Calculated properties

## SiPN₃ (Cc, No. 9)
DFT (r2SCAN) results
hole mass (along b): 1.0 m_e
hole mass (along c): 2.8 m_e
hole mass (along a): 5.7 m_e

## Sr₃(BO₃)P (P6₃/mmc, No. 194)
an estimate of Ce³⁺'s light (PBEsol ΔSCF and a learned potential's force constants) results
estimated Stokes shift of Ce³⁺: 0.21 eV
estimated width of each of Ce³⁺'s two emission bands at 300 K: 187 meV

## Sr2DyMoO6 (P21/c)
r2SCAN+U results
mean Bader charge (Sr): 1.62 e
mean Bader charge (Dy): 2.15 e
mean Bader charge (Mo): 2.67 e
mean Bader charge (O): -1.34 e

## Zr₄CuGa (P4/mcc, No. 124), (101) surface plane, 4.1 Å film
DFT (PBEsol) results
surface energy: 1.82 J/m²